Computed values

We ran r²SCAN on CoNiSnSb [P3m1] and found that its atomic volume is 16.8 Å^3/atom.
When CaLaSn [P63/mmc] is calculated with r²SCAN, the heat of formation is -0.71 eV/atom.
We ran HSE on Li2B5N5(BH4)2 [P1, No. 1] and found that its calculated E_g^dir is 5.90 eV.
When TaV [Pm-3m] is calculated with PET-OMAD-S (machine-learned potential), the polycrystalline transverse sound velocity is 1.412 km s⁻¹ and the Debye temperature from elastic constants is 192.4 K. Experimentally, Ta0.5V0.5 (alloy, Im-3m) has a Debye temperature of 273 K (calorimetric, low-temperature specific heat).
When a two-dimensional crystal of 4H-tin(IV) sulfide (3-layer slab) is calculated with SevenNet-0+D3(BJ) (machine-learned potential), the cleavage energy is 0.30 J/m^2.
When NiF3 [Fd-3m] is calculated with r2SCAN+U, the crystal density is 3.20 g/cm³, the E_compound − E_competing phases is 46 meV/atom and the density of states at the Fermi level is 0.25 per eV per atom.
We ran r2SCAN+U+rVV10 on K3Mn2CrO6 [C2/m, No. 12] and found that its crystal density is 4.22 g/cm³ and its E_compound − E_competing phases is 31 meV/atom.
When AlB2-type zirconium diboride [P6/mmm, No. 191] is calculated with optB86b-vdW, the atomic volume is 10.2 Å^3/atom. When it is measured, the volume is 10.18 Å³/atom (diffraction).